Formula  Symmetry  Case  Theory  Remark  Result  observed
Cd3Te2Se  Cc  -  r2SCAN+SOC  The undoped crystal's own electrons and holes change the coefficient by 10 μV/K or more up to 10¹⁸ per cm³ at 900 K, and the second set's often at heavier doping and lower temperature too. Those values hang on the gap, and on giving electrons and holes the same relaxation time. r2SCAN usually makes a gap too narrow. HSE06 gives these bands a gap of 1.23 eV  600 K conductivity-to-relaxation-time ratio (undoped) 0.00062 ×10¹⁸ per Ω m s; 900 K conductivity-to-relaxation-time ratio (undoped) 0.020 ×10¹⁸ per Ω m s  -
Cu2Mg3Ca  P6/mmm  -  DFT-r2SCAN  -  average net Bader charge per Ca atom 1.37 e; average net Bader charge per Mg atom 1.21 e; average net Bader charge per Cu atom -2.51 e  -
CuBrCl  P21/m  -  rVV10  doubtful  magnetization M 0.1 Bohr magnetons per atom  -
CaAl2Si2  P-3m1  holes  HSE06+SOC  -  900 K Seebeck coefficient when doped to 1e+18 carriers per cubic centimeter -51 uV/K; 900 K Seebeck coefficient when doped to 1e+19 carriers per cubic centimeter -48 uV/K; 900 K Seebeck coefficient when doped to 1e+20 carriers per cubic centimeter -14 uV/K; 900 K Seebeck coefficient when doped to 1e+21 carriers per cubic centimeter 73 uV/K  -
Pd2LaSbAs  P4/nmm  -  r2SCAN+SOC  -  D(E) averaged from about 0.4 eV below to about 0.4 eV above E_F 0.357 states/eV per atom  -
KAuC2  P42/mmc  -  DFT (LDA)  doubtful: it relaxed to a cell whose proportions differ from the given one's by over 8%; without LO-TO splitting  ω_max(Γ) 2061 cm-1  KAuC2 (P4/mmm): highest zone-centre phonon 1997 cm⁻¹ (powder, Raman)
β-Si3N4  P63/m  -  GFN1-xTB (tight binding)  -  volume 11 Å³/atom  volume 10.40 Å³/atom (295 K, diffraction)
ReNaN2  P-6m2  -  DFT-HSE06  -  calculated E_g^dir 2.64 eV; calculated band-gap energy (incl. SOC) 0.66 eV  -
Si2BP  I-42d  bands: hse06, direction: fastest, kelvin: 300, field: 100, length: 50  ensemble Monte Carlo (on r2SCAN's valleys corrected by HSE06)  -  Monte Carlo electron mobility along the field 2700 cm²/(V s)  -
PuNpK2Br8  P-1  -  r2SCAN+U  -  magnetic moment on the neptunium atom 3.76 Bohr magnetons; magnetic moment on the plutonium atom 4.80 Bohr magnetons  -
V3PdAu2  Pmmn  (100) surface  DFT-r2SCAN  -  surface energy γ 1.6 J/m^2  -
SnPd7  Fm-3m  -  HSEsol  -  incompressibility 193 GPa  -
CuNi2Sr2  Immm  -  DFT-r2SCAN  -  width of the energy range where the principal components of Re ε differ in sign 0.00 eV; mean interband ε″ (800–2500 nm) 27  -
RhRbCs2F6  Fm-3m  -  DFT-HSE06  -  calculated E_g 4.7 eV  -
La2W  I4/mmm  -  DFT-r2SCAN  -  volume 30 Å³/atom  -
Ni7Y3B2  P63/mmc  boron–nickel anti-site defect pair, charge: 0  DFT-r2SCAN  -  total energy change on exchanging the positions of two nearby atoms 1.70 eV  -
tetragonal Bi2OS2(001)/trigonal SnSe2(0001)  -  -  r2SCAN+rVV10  -  interfacial work of separation 0.29 J/m^2; closest atomic contact across the interface 3.56 angstrom; potential step due to the interface dipole -0.05 eV  -
RhNiCoV  Pmmm  -  DFT-r2SCAN  -  elastic stiffness constant C11 287 GPa; elastic stiffness constant C12 164 GPa; elastic stiffness constant C13 165 GPa; elastic stiffness constant C22 364 GPa; elastic stiffness constant C23 152 GPa; elastic stiffness constant C33 337 GPa  -
NbN  Fm-3m  -  RPBE  -  incompressibility 295 GPa  bulk modulus 319 GPa (on a polycrystal)
Cu3Ni  C2/m  -  DFT-r2SCAN  -  high-energy cut-off of the phonon spectrum 35 meV  -
BiYOS2  P4/nmm  -  r2SCAN+rVV10  -  zz component of the Y electric-field-gradient tensor in its principal axis system 8.62 ×10²¹ V/m²; electric field gradient asymmetry η at the yttrium nucleus 0.00; zz component of the Bi electric-field-gradient tensor in its principal axis system -49.0 ×10²¹ V/m²; electric field gradient asymmetry η at the bismuth nucleus 0.00; magnitude of C_Q(Bi) 500 MHz; highest Bi NQR frequency 83.4 MHz  -
BAl3P3Sb  Amm2  -  DFT-PBEsol  without LO-TO splitting  ω_max(Γ) 605 cm-1  -
CrTe (201) surface  P42/mmc  -  DFT-r2SCAN  may be polar  surface energy γ 0.4 J/m^2  -
h-BN  P63/mmc  B on N's site next to Be on B's site  DFT-HSE06  B_N–Be_B(+3) may not be converged  metastable (3+/2+) charge transition level above the VBM 1.41 eV; metastable (3+/2+) charge transition level below the CBM 4.14 eV  -